{"formula": "Ag₂WO₄", "sg": "Pnn2", "case": "r²SCAN-relaxed geometry", "xc": "HSE06", "calculated energy gap [eV]": 2.9, "experiment": "optical gap = 3.22 eV (at an unstated temperature, on a commercial sample)"}
{"formula": "MgAg₂SiTe₄", "sg": "I-42m", "case": "-1.5% strain along [110], no Poisson relaxation", "xc": "PBEsol", "calculated energy gap [eV]": 0.6}
{"formula": "CaF₂", "sg": "P6/mmm", "xc": "an optimally tuned hybrid", "calculated energy gap [eV]": 11.1, "experiment": "CaF2 (Fm-3m): band gap = 12.1 eV"}
{"formula": "C₁₆H₁₂ClFN₂", "sg": "P-1", "xc": "HSE06", "calculated energy gap [eV]": 2.7}
{"formula": "TlHf₂N₃", "sg": "P-3m1", "xc": "HSE06", "calculated energy gap [eV]": 1.2}
{"formula": "BaZr(BO₃)₂", "sg": "R-3", "xc": "DD-r²SCANH with spin-orbit coupling", "calculated energy gap [eV]": 7.8}
{"formula": "BaGeIrO6", "sg": "P312", "xc": "HSE06", "calculated energy gap [eV]": 1.6}
{"formula": "MgGa₂SiN₄", "sg": "Pmn2₁", "xc": "HSE06", "calculated energy gap [eV]": 4.3}
{"formula": "Sr₃MnAs₃", "sg": "Pnma", "xc": "HSE06", "calculated energy gap [eV]": 0.0}
{"formula": "La₃Ga₂AlCr₂O₁₂", "sg": "P1", "xc": "HSE06", "calculated energy gap [eV]": 4.3}